1. Sr-Cu-Pt-Ga compound SrCuPtGa₂ (I4̄m2, tetragonal): GGA-PBEsol second-order elastic constant C33 104.7 GPa, second-order elastic constant C44 8.95 GPa, intraband plasma frequency ωp (isotropic average) 5.468 eV, intraband plasma frequency ωp (E ∥ ab) 5.753 eV, c-axis Drude plasma frequency 4.846 eV, ρ0λ averaged over transport directions 11.60 10⁻¹⁶ Ω m²
2. Cu1 La1 O1 S1 (P4/nmm, tetragonal): r²SCAN volume 17 Å3/atom [measured: volume = 17.00 Å³/atom (diffraction)]
3. In2S2Te (R3m), -0.75% uniaxial strain along [0001]: DFT-LDA mean density of states in a window of roughly ±0.2 eV centred on EF 0.254 states/eV per atom
4. W-Mo compound W₃Mo (I4/mmm, tetragonal): r²SCAN shear modulus of elasticity 151 GPa, Young's modulus 389 GPa, Poisson coefficient 0.29, crystallographic density Dx 17 g/cm^3, modulus of hydrostatic compression 308 GPa, universal elastic anisotropy index 0.07
5. As5 B4 Sc1 (I4̄, tetragonal): PET-MAD-S 1.6+D3(BJ) (machine-learned potential) (remark: without LO-TO splitting) maximum zone-center phonon frequency (no LO-TO splitting) 613 cm⁻¹
6. Ge1 O4 Sn1 (C2, monoclinic): r²SCAN calculated electronic band gap 3.2 eV
7. Mn₃FeO₈ (manganese iron oxide) (P6₃mc, hexagonal): r2SCAN+U valence band effective density of states Nv at 300 K 1e+21 cm⁻³, splitting between the top valence band and the next same-spin band 0.05 eV, separation of the valence-band edges of the two spin channels 0.22 eV
8. CsCl-type RuSi (Pm3̄m, cubic), titanium dissolved at low concentration: r²SCAN (remark: it replaces Si; with a chemical potential of -1.3 eV for the replaced atom) enthalpy of solution from the pure element -2.38 eV